According to an estimate of Ce³⁺'s light (r²SCAN+U ΔSCF and a learned potential's force constants, scaled to measurement), monoclinic La<sub>2</sub>OCl<sub>4</sub> (P2<sub>1</sub>/m) has an est. Ce(III) 5d-to-4f transition energy in emission of 2.96 eV.
At the hybrid DFT (HSE06) level, Hf on Zr's site next to Nb on Zr's site in monoclinic ZrO2 (P21/c) shows a pair binding energy (Hf<sub>Zr</sub><sup>0</sup> + Nb<sub>Zr</sub><sup>+</sup> -> (Hf<sub>Zr</sub>–Nb<sub>Zr</sub>)<sup>+</sup>, positive if bound) of 0.01 eV, a pair binding energy (Hf<sub>Zr</sub><sup>0</sup> + Nb<sub>Zr</sub><sup>0</sup> -> (Hf<sub>Zr</sub>–Nb<sub>Zr</sub>)<sup>0</sup>, positive if bound) of 0.00 eV and a pair binding energy (Hf<sub>Zr</sub><sup>0</sup> + Nb<sub>Zr</sub><sup>-</sup> -> (Hf<sub>Zr</sub>–Nb<sub>Zr</sub>)<sup>-</sup>, positive if bound) of 0.01 eV.